Calculated properties

hexagonal close-packed osmium (Os) by PBE → minimum optical phonon frequency ω_min at the Γ point (imaginary modes negative) 161.6 cm⁻¹, orientation-averaged linear thermal expansion coefficient α_L(300 K) 5.122 ppm/K, basal-plane linear expansion coefficient α_⊥ at 300 K 4.594 ppm/K, linear thermal expansion coefficient parallel to the c axis at 300 K 6.178 ppm/K, Grüneisen parameter at 300 K 2.229, C_p at 300 K 24.37 J/(mol K) [observed: linear thermal expansion coefficient 4.57 10⁻⁶/K (hcp), linear thermal expansion coefficient 4.9 10⁻⁶/K (hcp, in the basal plane), linear thermal expansion coefficient 5.8 10⁻⁶/K (hexagonal, along c, 298 K), Grüneisen parameter 2.1 (295 K, Grüneisen's first rule), heat capacity 24.89 J/(mol K) (298.15 K)]
epsilon-FeSi (P213) by PBEsol → minimum optical phonon frequency ω_min at the Γ point (imaginary modes negative) 212.6 cm⁻¹, orientation-averaged linear thermal expansion coefficient α_L(300 K) 6.907 ppm/K, Grüneisen parameter at 300 K 1.564, C_p at 300 K 41.48 J/(mol K), entropy at 298.15 K 36.76 J/(mol K) [observed: linear thermal expansion coefficient 13 10⁻⁶/K (298 K), heat capacity 11.4 cal/(mol K) (298 K), standard entropy 11 cal/(mol K) (298 K)]
Ta2Si (I4/mcm) by PBEsol → minimum optical phonon frequency ω_min at the Γ point (imaginary modes negative) 109.6 cm⁻¹, orientation-averaged linear thermal expansion coefficient α_L(300 K) 5.624 ppm/K, Grüneisen parameter at 300 K 1.620, C_p at 300 K 68.67 J/(mol K), entropy at 298.15 K 89.28 J/(mol K) [observed: standard entropy 105.44 J/(mol K) (298 K)]
NaMgAs (P4/nmm, tetragonal) by PBEsol → minimum optical phonon frequency ω_min at the Γ point (imaginary modes negative) 89.48 cm⁻¹, orientation-averaged linear thermal expansion coefficient α_L(300 K) 23.25 ppm/K, basal-plane linear expansion coefficient α_⊥ at 300 K 27.08 ppm/K, linear thermal expansion coefficient parallel to the c axis at 300 K 15.59 ppm/K, Grüneisen parameter at 300 K 1.437, C_p at 300 K 72.45 J/(mol K)
SrCuP (P6_3/mmc, hexagonal) by PBEsol → minimum optical phonon frequency ω_min at the Γ point (imaginary modes negative) 93.26 cm⁻¹, orientation-averaged linear thermal expansion coefficient α_L(300 K) 13.27 ppm/K, Grüneisen parameter at 300 K 1.478, C_p at 300 K 71.70 J/(mol K), entropy at 298.15 K 99.09 J/(mol K)
CdZn2O3 (I-4m2, tetragonal) by PET-OMAD-S (machine-learned potential) → minimum optical phonon frequency ω_min at the Γ point (imaginary modes negative) 73.41 cm⁻¹, orientation-averaged linear thermal expansion coefficient α_L(300 K) 3.238 ppm/K, Grüneisen parameter at 300 K 0.477, C_p at 300 K 123.96 J/(mol K), entropy at 298.15 K 150.60 J/(mol K)
PdCdF6 (R-3, rhombohedral) by PBEsol → minimum optical phonon frequency ω_min at the Γ point (imaginary modes negative) 115.4 cm⁻¹, Grüneisen parameter at 300 K 0.545, C_p at 300 K 167.36 J/(mol K), entropy at 298.15 K 208.24 J/(mol K)
Sc2AlN3 (I4/mmm, tetragonal) by PET-OMAD-S (machine-learned potential) → minimum optical phonon frequency ω_min at the Γ point (imaginary modes negative) 145.6 cm⁻¹, orientation-averaged linear thermal expansion coefficient α_L(300 K) 11.10 ppm/K, basal-plane linear expansion coefficient α_⊥ at 300 K 13.34 ppm/K, linear thermal expansion coefficient parallel to the c axis at 300 K 6.627 ppm/K, Grüneisen parameter at 300 K 2.327, C_p at 300 K 113.52 J/(mol K)
antifluorite Na2S (Fm-3m) by PBE → minimum optical phonon frequency ω_min at the Γ point (imaginary modes negative) 183.2 cm⁻¹, orientation-averaged linear thermal expansion coefficient α_L(300 K) 27.02 ppm/K, Grüneisen parameter at 300 K 1.376, C_p at 300 K 73.11 J/(mol K), entropy at 298.15 K 97.68 J/(mol K) [observed: heat capacity 83 J/(mol K), standard entropy 96.2 J/(mol K) (cubic, 298 K)]
wurtzite indium antimonide (InSb) (P6_3mc, hexagonal) by PBEsol → minimum optical phonon frequency ω_min at the Γ point (imaginary modes negative) 26.65 cm⁻¹, orientation-averaged linear thermal expansion coefficient α_L(300 K) 4.734 ppm/K, basal-plane linear expansion coefficient α_⊥ at 300 K 4.374 ppm/K, linear thermal expansion coefficient parallel to the c axis at 300 K 5.455 ppm/K, Grüneisen parameter at 300 K 0.521, C_p at 300 K 48.48 J/(mol K) [observed: InSb (F-43m): linear thermal expansion coefficient 4.67 10⁻⁶/K, Grüneisen parameter 0.5 (298 K), heat capacity 49.5 J/(mol K) (298.15 K); InSb (I, F-43m): linear thermal expansion coefficient 5.04 10⁻⁶/K (single crystal, 300 K); InSb (zincblende, F-43m): linear thermal expansion coefficient 4.9 10⁻⁶/K (300 K)]
C54-titanium disilicide (TiSi2), pressure: 8 GPa by PET-OMAD-S (machine-learned potential) → minimum optical phonon frequency ω_min at the Γ point (imaginary modes negative) 168.1 cm⁻¹, orientation-averaged linear thermal expansion coefficient α_L(300 K) 8.747 ppm/K, Grüneisen parameter at 300 K 1.689, C_p at 300 K 63.81 J/(mol K), entropy at 298.15 K 58.02 J/(mol K) [observed: TiSi2 (Fddd) at ambient pressure: linear thermal expansion coefficient 12.5 10⁻⁶/K, heat capacity 65.5 J/(mol K) (298.15 K), standard entropy 61.1 J/(mol K) (298.15 K)]
Al3P2As (P3m1) by PET-OMAD-S (machine-learned potential) → minimum optical phonon frequency ω_min at the Γ point (imaginary modes negative) 70.94 cm⁻¹, orientation-averaged linear thermal expansion coefficient α_L(300 K) 3.007 ppm/K, basal-plane linear expansion coefficient α_⊥ at 300 K 3.583 ppm/K, linear thermal expansion coefficient parallel to the c axis at 300 K 1.855 ppm/K, Grüneisen parameter at 300 K 0.423, C_p at 300 K 127.50 J/(mol K)
A15 Mo3Ga by PET-OMAD-S (machine-learned potential) → minimum optical phonon frequency ω_min at the Γ point (imaginary modes negative) 146.0 cm⁻¹, orientation-averaged linear thermal expansion coefficient α_L(300 K) 6.489 ppm/K, Grüneisen parameter at 300 K 1.735, C_p at 300 K 93.32 J/(mol K), entropy at 298.15 K 113.08 J/(mol K)
NaAlSi (P4/nmm) by PET-OMAD-S (machine-learned potential) → minimum optical phonon frequency ω_min at the Γ point (imaginary modes negative) 123.8 cm⁻¹, orientation-averaged linear thermal expansion coefficient α_L(300 K) 21.13 ppm/K, basal-plane linear expansion coefficient α_⊥ at 300 K 17.44 ppm/K, linear thermal expansion coefficient parallel to the c axis at 300 K 28.51 ppm/K, Grüneisen parameter at 300 K 1.292, C_p at 300 K 69.81 J/(mol K)
NbIr3 (Pm-3m, cubic) by PET-OMAD-S (machine-learned potential) → minimum optical phonon frequency ω_min at the Γ point (imaginary modes negative) 136.4 cm⁻¹, orientation-averaged linear thermal expansion coefficient α_L(300 K) 6.045 ppm/K, Grüneisen parameter at 300 K 2.044, C_p at 300 K 96.24 J/(mol K), entropy at 298.15 K 135.36 J/(mol K)
Cs2HgO2 (I4/mmm, tetragonal) by PBEsol → minimum optical phonon frequency ω_min at the Γ point (imaginary modes negative) 47.34 cm⁻¹, orientation-averaged linear thermal expansion coefficient α_L(300 K) 30.66 ppm/K, basal-plane linear expansion coefficient α_⊥ at 300 K 45.30 ppm/K, Grüneisen parameter at 300 K 1.543, C_p at 300 K 118.95 J/(mol K), entropy at 298.15 K 220.55 J/(mol K)
TiAu2Al (Fm-3m, cubic) by PBEsol → minimum optical phonon frequency ω_min at the Γ point (imaginary modes negative) 82.36 cm⁻¹, orientation-averaged linear thermal expansion coefficient α_L(300 K) 13.58 ppm/K, Grüneisen parameter at 300 K 2.591, C_p at 300 K 99.60 J/(mol K), entropy at 298.15 K 174.36 J/(mol K)